| crystal | symmetry | system | method | remark | calculated band gap [eV] | lab value |
|---|---|---|---|---|---|---|
| cristobalite SiO$_2$ | #92 | - | HSE06@PBE | - | 7.6 | SiO2 (phase not stated): band gap = 9.1 eV (298 K) |
| Ti$_2$MnCo | #225 | treated as non-magnetic | r²SCAN | - | 0.0 | - |
| SiPCl | #29 | - | HSE06 | - | 3.6 | - |
| TaNb$_2$N$_3$ | #38 | - | GGA-PBE | - | 0.0 | - |
| LuSb3O8 | C2 | - | HSE06 | - | 4.0 | - |
| ordered K$_{0.5}$Na$_{0.5}$Cl | #123 | - | GGA-PBEsol | - | 4.7 | - |
| ReAl$_6$ | #63 | - | r2SCAN+rVV10 | - | 0.0 | band gap = 0 eV (a metal, no gap) |
| NaLi$_4$InO$_4$ | #59 | - | HSE06 | - | 3.8 | - |
| Na$_3$VO$_4$ | #121 | - | HSE06 | - | 5.2 | - |
| Sr2CmTaO6 | P21 | - | HSE06 | - | 5.7 | - |
| Sc$_2$Ge$_2$O$_7$ | #122 | - | HSE06 | - | 5.6 | - |
| CrO$_3$ | #40 | - | GW (G₀W₀@r2SCAN) | - | 4.2 | optical gap = 2.0 eV (crystalline) |
| zinc-blende CdTe | F-43m | - | PBE0@PBE | - | 2.2 | band gap = 1.45 eV (cubic) |
| NaLi$_3$TiO$_4$ | #23 | - | r2SCANh | - | 6.3 | - |
| CuPt-ordered In2PAs | R3m | (11-20) surface, 4.2 Å film | PBE0@PBE | - | 2.9 | - |
| ThPtGe | #216 | - | r²SCAN | - | 0.3 | - |
| La$_5$AgTi$_2$O$_7$S$_5$ | #62 | - | HSE06 | - | 2.7 | band gap = 2.2 eV |
| BeZnS2 | P-4m2 | -3.6% uniaxial strain along [001], other dimensions held | LDA (VWN) | - | 2.9 | - |
| PbFCl-type LaSeF | #129 | - | GGA-PBE | - | 1.2 | band gap = 2.3 eV (powder, diffuse reflectance) |
| NiAs-type MgSe | #194 | - | GW (G₀W₀@PBE) | - | 3.6 | MgSe (zinc blende, F-43m): band gap = 4.05 eV (300 K) |
| Cu$_3$Sb | #139 | - | r²SCAN | - | 0.0 | - |
| CuSiPS | Pca21 | - | an optimally tuned hybrid with spin-orbit coupling | - | 1.9 | - |
| Pr$_2$SiO$_4$(CN$_2$) | #2 | - | r2SCAN+rVV10 | 4f levels left out | 4.3 | - |
| ullmannite-type IrSbSe | - | - | r2SCAN+rVV10 | - | 1.5 | - |